First-principles data

## ZnFeCaP (#129)
r2SCAN results
shear modulus: 23.4 GPa
elastic modulus (E): 61.6 GPa
Poisson's ratio ν: 0.32
ρ_calc: 4.24 g/cm³
K: 55.7 GPa
universal anisotropy index (5G_V/GR + KV/KR − 6): 1.9

## IrNiS4 (#14)
r2SCAN results
shear modulus: 85.3 GPa
elastic modulus (E): 207 GPa
Poisson's ratio ν: 0.22
ρ_calc: 6.79 g/cm³
K: 121 GPa
universal anisotropy index (5G_V/GR + KV/KR − 6): 0.26

## In7ZnBa2 (#99)
r2SCAN+rVV10 results
net magnetization: 0.0 μ_B/atom

## CrGaNa2O4 (#10)
r2SCAN+U shifted to the HSE06 gap results
static refractive index n(0): 1.87
ε_inf: 3.48
refractive index at 589 nm: 1.90
optical birefringence (λ → ∞): 0.113
birefringence at 589 nm: 0.124
Abbe number: 39

## BiAgP2S6 (#2)
r2SCAN+rVV10 results
ΔE_hull: 0.0 meV atom⁻¹
cohesive energy: 3.48 eV atom⁻¹
ρ_calc: 4.33 g/cm³
ΔHf (incl. SOC): -0.320 eV atom⁻¹

## Ti2Si (I4/mcm)
v2-sregTM results
DOS within ~0.2 eV of EF: 0.486 states/eV per atom

## CdHg2MgS4 (#121)
r2SCAN+rVV10 results
theoretical band gap: 1.1 eV

## PuLiRb2Br6 (#14)
r2SCAN+rVV10 results
spacing between the uppermost valence band and the next one of like spin: 0.00 eV
separation of the valence-band edges of the two spin channels: 1.75 eV

## Mg5NiAg2 (Pbam)
r2SCAN results
optical reflectivity R at 450 nm: 73 %
optical reflectivity R at 550 nm: 76 %
optical reflectivity R at 633 nm: 77 %
optical reflectivity R at 650 nm: 77 %

## Cu4Hf3Si4 (#71)
r2SCAN results
remark: metallic, and in good metals electrons carry most of the heat
ratio of bulk to shear moduli (K/G): 1.76
longitudinal acoustic velocity: 5.54 km s⁻¹
transverse acoustic velocity: 3.15 km s⁻¹
average sound velocity: 3.50 km s⁻¹
Debye temperature: 427 K
lower limit of lattice thermal conductivity: 1.1 W/m-K

## Sr2PtZn3Al4 (P-4m2)
r2SCAN results
product of resistivity and electron mean free path along the least favourable axis: 22.6 ×10⁻¹⁶ Ω m²

## a-Sb15Se85
r2SCAN+rVV10 results
remark: a learned potential made the glass
ε_static: 14.4

## Ta4Al3GaB4 (Cm)
MACE-MPA-0 (machine-learned potential) results
modulus of rigidity (Hill average): 111.3 GPa
VRH-averaged elastic modulus E: 284.5 GPa
highest Γ-point phonon frequency of the simulation cell: 704.9 1/cm
ΔE_mix vs. Cmcm TaAlB and Cmcm TaGaB: 0.142 meV atom⁻¹
Voigt-Reuss-Hill Poisson ratio ν_VRH: 0.278
longitudinal sound speed in the polycrystalline material: 5.994 km s⁻¹

## Ga2Y (#191)
r2SCAN results
wavelength at the reflectance minimum: 430 nm
R at the reflectance dip: 42 %

## spinel Cr2CuSe4
r2SCAN results
Se-site field-gradient asymmetry parameter: 0.00

## CdPtCa (#62)
r2SCAN results
heat of formation: -0.8 eV atom⁻¹

## Sr2Co3 (P-3m1)
r2SCAN+rVV10 results
net magnetization: 0.0 μ_B/atom

## WCoSr2O6 (#14)
r2SCAN+U results
maximum local magnetic moment: 2.62 μ_B
magnetization: 0.00 T
energetic preference for ferromagnetism over the lowest-lying alternative ordering: -8 meV per magnetic atom
experiment: ordered moment = 2.35 μB (powder, for Co, 4 K, neutron diffraction)

## beta-Ca3N2, carbon replacing nitrogen
r2SCAN with HSE06 band edges results
transition level ε(+3/+2) measured from the VBM: 0.76 eV
transition level ε(+3/+2) measured down from the CBM: 0.95 eV
transition level ε(0/-1) measured from the VBM: 1.48 eV
transition level ε(0/-1) measured down from the CBM: 0.24 eV

## Ba4OI6 (P63mc)
r2SCAN+rVV10 and r2SCAN results
elastic constant C11: 44.5 GPa
elastic constant C12: 18.9 GPa
elastic constant C13: 17.8 GPa
elastic constant C33: 36.6 GPa
elastic constant C44: 10.7 GPa

## NiPt5 (P4/mmm)
r2SCAN results
V/N: 15 A^3/atom

## Pd6LaCa5 (#65)
r2SCAN results
nearest-neighbour Ca–Pd distance: 3.02 angstrom
nearest-neighbour La–Pd distance: 3.03 angstrom

## Ce2CuRh5B2 (I4/mmm)
MACE-MPA-0 (machine-learned potential) results
heat of formation: -0.7 eV atom⁻¹

## SnRh2Tl2S6 (#162)
r2SCAN results
ΔE_hull: 0.0 meV atom⁻¹
cohesive energy: 3.87 eV atom⁻¹
ρ_calc: 5.97 g/cm³
ΔHf (incl. SOC): -0.570 eV atom⁻¹

## BaSrS2 (P63/mmc)
r2SCAN+rVV10 results
ΔE_hull: 36 meV atom⁻¹
cohesive energy: 5.01 eV atom⁻¹
ρ_calc: 4.06 g/cm³

## BiBaO2F (#11)
r2SCAN results
Eg (r2SCAN, no SOC): 3.27 eV

## IrMgSr2O6 (#87)
r2SCAN results
theoretical band gap: 0.4 eV

## ZrTiSe3Te (#156)
rVV10 results
DOS within ~0.2 eV of EF: 0.404 states/eV per atom
modulus of rigidity (Hill average): 19.88 GPa
VRH-averaged elastic modulus E: 49.83 GPa
stiffness matrix element C11: 83.83 GPa
stiffness matrix element C12: 20.10 GPa
stiffness matrix element C13: 16.69 GPa

## NaCsTe (#129), n-type conduction
HSE06 with spin–orbit coupling results
peak τ-scaled power factor σS²/τ at 300 K: 2.2 ×10¹⁰ W/(m K² s)
peak τ-scaled power factor σS²/τ at 600 K: 8.1 ×10¹⁰ W/(m K² s)
peak τ-scaled power factor σS²/τ at 900 K: 16 ×10¹⁰ W/(m K² s)

## Sn2GePb9 (P3m1)
PBEsol results
V/N: 38 A^3/atom

## 2H-MoTe2 (#194), +2% uniaxial strain along [11-20]
HSE06 results
theoretical band gap: 1.2 eV
experiment: unstrained MoTe2 (2H (alpha), P63/mmc): band gap = 0.96 eV (77 K, scanning tunneling spectroscopy)

## MoAgKCl6 (#163)
r2SCAN+U+rVV10 results
valence-band effective DOS at 300 K: 1.8e+20 cm⁻³
spacing between the uppermost valence band and the next one of like spin: 0.00 eV
separation of the valence-band edges of the two spin channels: 0.20 eV